Within r2SCAN+U, a disordered solid solution of YV<sub>0.375</sub>Al<sub>0.625</sub>O<sub>3</sub> [Pnma] is found to have an average V–O nearest-neighbor distance of 2.00 Å and an average Al–O nearest-neighbor distance of 1.92 Å.

Within r2SCAN+rVV10, Sn<sub>6</sub>TeSe<sub>5</sub> [C2/m] is found to have a Bader volume averaged over Sn sites of 23.9 Å^3, a Bader volume averaged over Te sites of 35.9 Å^3 and a Bader volume averaged over Se sites of 30.3 Å^3.

Within DFT-r2SCAN, Sc<sub>6</sub>MoO<sub>12</sub> [R-3] (evaluated at temperature T = 600 K) is found to have a lattice contribution to the thermal conductivity of 3.0 W/m·K, a κ<sub>lat</sub> without phonon-isotope scattering of 3.0 W/m·K, a lattice contribution to the thermal conductivity with 100 nm grains of 2.7 W/m·K, a lattice contribution to the thermal diffusivity of 0.88 mm²/s, an isochoric heat capacity per unit volume of 3.39 MJ/(m³ K) and an anharmonic phonon linewidth as a percentage of phonon frequency (weighted by heat capacity) of 7.6.

In the lab, TiSe (phase not stated) shows a formation enthalpy of -222 kJ/mol (298.15 K, provisional value, uncertainty 42 kJ/mol, phase homogeneity range uncertain, calorimetry). titanium monoselenide [P6<sub>3</sub>/mmc] was studied in DFT-HSE06 (remark: doubtful: it includes the strain energy of another functional's geometry), where its E<sub>form</sub> equals -1.19 eV/atom.

Electrons as charge carriers in inverse perovskite Sr<sub>3</sub>PbO was studied in r2SCAN + spin-orbit coupling (remark: The undoped crystal's own electrons and holes change the coefficient by 10 μV/K or more up to 10¹⁹ per cm³ at 300 K, up to 10²⁰ at 600 K and up to 10²⁰ at 900 K, and the second set's often at heavier doping and lower temperature too. Those values, of which some even have their sign reversed, hang on the gap, and on giving electrons and holes the same relaxation time. r2SCAN usually makes a gap too narrow. HSE06 gives these bands a gap of 0.02 eV), where its thermopower S with 1e+18 carriers/cm³ at 600 K equals 23 uV/K, its thermopower S with 1e+19 carriers/cm³ at 600 K equals -39 uV/K, its thermopower S with 1e+20 carriers/cm³ at 600 K equals -114 uV/K and its thermopower S with 1e+21 carriers/cm³ at 600 K equals -46 uV/K.

Within r2SCANh, half-Heusler HfPtGe is found to have a calculated band-gap energy of 1.68 eV.

Experiment gives HgO (Imm2) a volume of 16.13 Å³/atom (diffraction). Within DFT (LDA), HgO [R3m] is found to have a volume per atom of 16.4 Å³ per atom.

a (1 0 0)-oriented YTi<sub>2</sub>Co<sub>2</sub> surface [I4/mmm] (slab thickness = 12.3 Å) was studied in DFT-r2SCAN, where its workfunction equals 3.73 eV.

Within r2SCAN+rVV10, Ba<sub>2</sub>NBr [R-3m] is found to have a bulk modulus K of 45 GPa.

Within DFT-r2SCAN, PtAu<sub>15</sub> [P-6m2] is found to have an ε<sub>1</sub> at 633 nm of -8.7 and an ε<sub>2</sub> at 633 nm of 7.5.

Np2Rh3Pt3 [Pmmm] was studied in DFT-r2SCAN, where its calculated band gap with SOC equals 0.00 eV.

amorphous Si-Y-O-N (cation ratio Si:Y = 63:37, N/(N+O) = 0.32) was studied in r2SCAN+rVV10 (remark: a learned potential made the glass), where its mass density equals 3.78 g/cm³.

Within DFT-r2SCAN, L10 PtZn is found to have an ε″ (interband, 3 eV) of 9.7 and an ε″ (interband, 5 eV) of 6.2.

Within DFT-r2SCAN, Ni<sub>4</sub>Rh<sub>3</sub>Ir<sub>4</sub> [Immm] is found to have a highest spin moment in any atom-centred sphere of 0.40 Bohr magnetons.

Within phonons at Γ and the response to a field (r2SCAN), HgZnSeS [R3m] is found to have a static dielectric constant ε<sub>s</sub> (AMSET input) of 14.6 and an effective POP energy of 22 meV.

the InGaP (In fraction 0.5)/In<sub>0.375</sub>Al<sub>0.0625</sub>Ga<sub>0.5625</sub>P interface, coherently strained to (001)-oriented GaAs was studied in HSE06 + spin-orbit coupling, where its conduction band offset ΔE<sub>c</sub> (positive if lower in the first layer) equals 0.124 eV, its valence band offset ΔE<sub>v</sub> (positive if lower in the second layer) equals -0.0153 eV, its calculated E<sub>g</sub>(first layer) equals 1.94 eV and its calculated E<sub>g</sub>(second layer) equals 2.05 eV.

Zinc interstitial migration in CdZnSe<sub>2</sub> [R3m] (ion charge: 2, path: the easiest) was studied in HSE06 on a learned potential's paths, where its diffusion energy barrier equals 0.72 eV.

CaB<sub>12</sub>C<sub>2</sub> [Imma] was studied in DFT-r2SCAN, where its ⟨q<sub>Bader</sub>⟩(Ca) equals 1.42 e, its ⟨q<sub>Bader</sub>⟩(B) equals 0.17 e and its ⟨q<sub>Bader</sub>⟩(C) equals -1.70 e.

ZrTiCu [I4mm] was studied in DFT-r2SCAN, where its absorption cross section per unit volume of a small sphere in water from 400 to 700 nm equals 14 μm²/μm³ and its absorption cross section per unit volume of a small sphere in water from 700 to 1350 nm equals 4.2 μm²/μm³.

Within DFT-r2SCAN, Ba<sub>2</sub>MnIr<sub>3</sub>O<sub>12</sub> [R-3m] is found to have a shear modulus of 74.9 GPa, a Young modulus of 186 GPa, a Poisson's ratio ν of 0.24, a ρ of 7.51 g/cm³, a bulk modulus (K) of 118 GPa and an elastic anisotropy index Aᵁ of 0.08.

Electrons in Zn2Si2AsP3 [C2] was studied in r2SCAN + spin-orbit coupling, where its thermopower S with 1e+18 carriers/cm³ at 600 K equals -581 uV/K, its thermopower S with 1e+19 carriers/cm³ at 600 K equals -384 uV/K, its thermopower S with 1e+20 carriers/cm³ at 600 K equals -198 uV/K and its thermopower S with 1e+21 carriers/cm³ at 600 K equals -68 uV/K.

Within DFT-r2SCAN, Y<sub>3</sub>Ni<sub>6</sub>Al<sub>2</sub> [Im-3m] is found to have an ε″ (interband, 3 eV) of 11 and an ε″ (interband, 5 eV) of 5.8.

Within r2SCAN+rVV10 with HSE06 band edges, Fm-3m PbS(100) on P-3m1 Ba5Ta4O15(0001) is found to have a valence band offset ΔE<sub>v</sub> (positive if lower in the substrate) of 2.84 eV.

Ti<sub>3</sub>Pd<sub>2</sub>Zn [P4mm] was studied in DFT-r2SCAN, where its Ti 3d PDOS at E<sub>F</sub> (states/eV/Ti atom) equals 0.88, its Pd 4d PDOS at E<sub>F</sub> (states/eV/Pd atom) equals 0.22 and its Zn 3d PDOS at E<sub>F</sub> (states/eV/Zn atom) equals 0.011.

Y<sub>2</sub>RhIrGe<sub>2</sub> [Pmc2<sub>1</sub>] was studied in DFT-r2SCAN, where its absorption cross section per unit volume of a small sphere in water from 400 to 700 nm equals 14 μm²/μm³ and its absorption cross section per unit volume of a small sphere in water from 700 to 1350 nm equals 6.1 μm²/μm³.

Li7SbO6 [R3] was studied in DFT-r2SCAN, where its Pugh ratio (K/G) equals 1.59, its compressional wave velocity equals 7.25 km s⁻¹, its S-wave velocity V<sub>S</sub> equals 4.24 km s⁻¹, its mean sound velocity v<sub>m</sub> equals 4.70 km s⁻¹, its characteristic Debye temperature Θ equals 669 K and its theoretical minimum κ<sub>L</sub> equals 2.0 W/m·K.

Within DFT (LDA), Sc<sub>2</sub>ZrCo<sub>3</sub> [P4/mmm] is found to have a calculated band-gap energy of 0.00 eV.

C<sub>14</sub>H<sub>16</sub>Cl<sub>2</sub>N<sub>2</sub>O<sub>6</sub> [P-1] (under 4 GPa pressure) was studied in rVV10 (remark: doubtful: the cell isn't fully relaxed), where its directionally averaged hole effective mass (harmonic mean) equals 3.379 m_e.

Within DFT-r2SCAN, the S 2p core level of Ge8Se7S [P-1] (reference: 2H-TaS2, in space group 194) is found to have an electron binding energy with the valence band edge E<sub>v</sub> taken as zero of 161.50 eV, a shift in binding energy of 0.69 eV, an initial-state BE shift of 0.63 eV and a screening contribution to the core-level shift of 0.06 eV.

V<sub>6</sub>SnSb [Pm-3] was studied in DFT-r2SCAN, where its net magnetization equals 0.00 Bohr magnetons per atom.

CO2-III [Cmce] was studied in HISS, where its calculated band-gap energy equals 9.33 eV.

Within r2SCAN+rVV10 with HSE06 band edges, the orthorhombic Cu<sub>2</sub>HgSiSe<sub>4</sub>(010)/orthorhombic YF<sub>3</sub>(101) heterointerface is found to have a valence band offset ΔE<sub>v</sub> (positive if lower in the substrate) of 5.25 eV and a conduction band offset ΔE<sub>c</sub> (positive if lower in the substrate) of -4.03 eV.